Simulation summary

crystal & symmetry & system & functional & remark & result & experiment \\
\hline
Ca$_4$Sn$_2$Se$_5$S & No. 5 & - & DFT-LDA & - & energy of mixing from Ca2SnS3 and Ca2SnSe3 in the Immm structure 4.107 meV/atom & - \\
InAs(110) (F$\bar{4}$3m) grown on AgGaTe$_2$(110) (I$\bar{4}$2d) & - & - & r2SCAN+rVV10 with HSE06 band edges & not checked against measurements & valence offset (film less substrate) -0.07 eV; conduction offset (film less substrate) -0.84 eV & - \\
TaMn$_3$Pt$_{12}$ & No. 123 & - & r2SCAN meta-GGA & - & sizes of spin moments (with spin-orbit coupling, Mn) 4.09 μB; net spin moment (with spin-orbit coupling) 14.10 μB per formula unit & - \\
corundum (Al$_2$O$_3$) & - & Hf$_{Al}$-C$_{Al}$ associate & r2SCAN meta-GGA & C_Al–Hf_Al(-2) has rearranged away from the named sites & metastable transition level above valence band (-1/-2) 5.14 eV & - \\
CsLuZnTe$_2$Se & No. 63 & - & r2SCAN+rVV10 & - & electrons per atom (filled shells, Cs 5p) 6.0; band centre from the valence band top (filled shells, Cs 5p) -8.55 eV; electrons per atom (filled shells, Lu 5d) 2.0; electrons per atom (filled shells, Lu 4f) 14; band centre from the valence band top (filled shells, Lu 4f) -4.95 eV; electrons per atom (filled shells, Zn 3d) 10 & - \\
Na$_2$Ba$_2$UO$_2$S$_4$ & No. 2 & self-trapped electron polaron & r2SCAN meta-GGA & - & trapping energy 0.49 eV; level below conduction band 0.98 eV; distortion energy 0.49 eV & - \\
Hf$_6$Se$_2$S & No. 164 & - & r2SCAN meta-GGA & - & logarithmic mean energy of the phonons that couple in r2SCAN 13.3 meV; product of λ and the phonons' mean square energy 77 meV² & - \\
CsTi$_9$AlSn$_2$Sb$_4$ & No. 187 & - & r2SCAN+rVV10 & the magnetic order is undecided & largest atomic moment 0.48 μB; magnetisation 0.01 T; size of the spin polarisation at Fermi level 17 % & - \\
RbCd(CO$_3$)F & No. 188 & electrons in the conduction band & HSE06 + spin-orbit coupling & - & Seebeck coefficient at 300 K (doping 1e+18 per cm³) -419 μV/K; Seebeck coefficient at 300 K (doping 1e+19 per cm³) -227 μV/K; Seebeck coefficient at 300 K (doping 1e+20 per cm³) -73 μV/K & - \\
Zr$_4$FeZn$_3$ & No. 123 & - & r2SCAN meta-GGA & - & net magnetic moment 0.0 μB per atom & - \\
Y$_8$C$_3$O$_2$ & No. 12 & - & r2SCAN meta-GGA & - & electrons outside the atoms per formula unit 1.83 & - \\
CsYCdSe$_3$ & No. 63 & - & PBE+D3 & - & lattice constant a 4.230 Å; lattice constant b 15.869 Å; lattice constant c 11.027 Å & a = 4.239, b = 15.819, c = 11.064 Å (153 K, diffraction, on the paper's own axes) \\